We ran HSE12s on As₃PSe₆ in Pm, No. 6 and found that its calculated energy band gap is 0.53 eV.
We ran SCAN on In4PAs3 in Amm2 (remark: doubtful: the gap is so narrow that the bands may be crossed or inverted) and found that its calculated energy band gap is 0.09 eV.
When unstrained WB (I41/amd) is measured, the band gap is 0 eV (a metal, no gap). When α-WB in I41/amd (+1.5% uniaxial strain along [100]) is calculated with r2SCAN+rVV10, the calculated energy band gap is 0.00 eV.
We ran r2SCAN on Ni₂PtAl₃ in P3̄m1, No. 164 and found that its calculated energy band gap is 0.00 eV.
When CaSc₂S₄ in Pnma, No. 62 is calculated with GW (G₀W₀@r2SCAN), the calculated energy band gap is 2.82 eV.
We ran HSE06 on C₆H₁₀ in P1̄, No. 2 and found that its calculated energy band gap is 5.84 eV.
When Ca5(PO4)3F in P63/m is calculated with HSE06, the calculated energy band gap is 7.48 eV.
In the lab, SrCuO2 (phase not stated) shows an optical gap of 1.8 eV. When infinite-layer SrCuO₂ is calculated with LAK, the calculated energy band gap is 0.00 eV.
We ran HSE06 on Li₂CrP₂O₇ in P2₁, No. 4 and found that its calculated energy band gap is 4.40 eV.
We ran SCAN0 on Cs4SiCN4 in C2/m and found that its calculated energy band gap is 3.22 eV.
We ran SCAN on TaRh6Ga in P4/mmm and found that its calculated energy band gap is 0.00 eV.
In the lab, unstrained Al4C3 (R-3m) shows a band gap of 3.0 eV (approximate value). We ran LDA on rhombohedral Al₄C₃ (uniaxial strain ∥ [11̄00]: -1.5%, transverse dimensions constant) and found that its calculated energy band gap is 1.15 eV.
When SrCu₂SnSe₄ in I222, No. 23 is calculated with HSE06, the calculated energy band gap is 1.08 eV.
In experiments on BaS (Fm-3m), the band gap is 3.81 eV (an indirect gap, at an unstated temperature). We ran SCAN0 on BaS in P6₃/mmc, No. 194 and found that its calculated energy band gap is 3.71 eV.
We ran vdW-DF3-opt2 on HfScIr₂ in P4₂/mmc, No. 131 (+1.2% strain applied along the [100] axis) and found that its calculated energy band gap is 0.00 eV.
We ran HSE06 on NiPtO₃ in R3̄, No. 148 and found that its calculated energy band gap is 3.58 eV.